rVV10 predicts that ordered HfSe$_{1.5}$Te$_{0.5}$ (Pm, No. 6) has a volume of 27.4 Å³ per atom.

r²SCAN predicts that Ti$_2$Rh (I4/mmm, No. 139) has a volume of 15.2 Å³ per atom.

HSE gives CuIr3 (Cmmm) (-1.2% uniaxial strain along [100]) a volume of 13.6 Å³ per atom.

r²SCAN gives LuHO (lutetium oxyhydride) (F$\bar{4}$3m, No. 216) a volume of 11.3 Å³ per atom.

r²SCAN+rVV10 gives Ba$_2$LaPaAs$_4$ (P2/m, No. 10) a volume of 31.2 Å³ per atom.

r²SCAN gives ordered MgRuSn$_{0.5}$Ge$_{0.5}$ (P4mm, No. 99) a volume of 18.6 Å³ per atom.

r²SCAN gives AgAlSnS$_4$ (I$\bar{4}$, No. 82) a volume of 24.2 Å³ per atom.

HSE gives MgPd2Ag (Fm-3m) a volume of 16.0 Å³ per atom.

When InSb2S4Cl (C2/m) is measured, the volume is 24.32 Å³/atom (293 K, diffraction). GGA-PBEsol predicts that InSb$_2$S$_4$Cl (C2/m, No. 12) has a volume of 23.8 Å³ per atom.

Measurements on InH10N3O14 (P21/c) find a volume of 9.53 Å³/atom (100 K, diffraction). r²SCAN+rVV10 predicts that In(NO$_3$)$_3$·5H$_2$O (C2/c, No. 15) has a volume of 9.3 Å³ per atom.

PET-OMat-S (machine-learned potential) gives YRh$_3$Sn$_2$ (P6mm, No. 183) a volume of 20.1 Å³ per atom.

r²SCAN+rVV10 predicts that Ba$_4$RhTeI$_2$ (P2/m, No. 10) has a volume of 41.1 Å³ per atom.

r²SCAN+U predicts that Cu6MnO8 (Fm-3m) has a volume of 12.3 Å³ per atom.

GGA-PBEsol predicts that V$_5$Mo$_7$ (C2/m, No. 12) has a volume of 14.3 Å³ per atom.

PET-OMat-S (machine-learned potential) predicts that Si$_3$Ge$_6$C (R3m, No. 160) has a volume of 20.4 Å³ per atom.

r²SCAN+rVV10 predicts that Sm2USe5 (Pnma) has a volume of 25.0 Å³ per atom.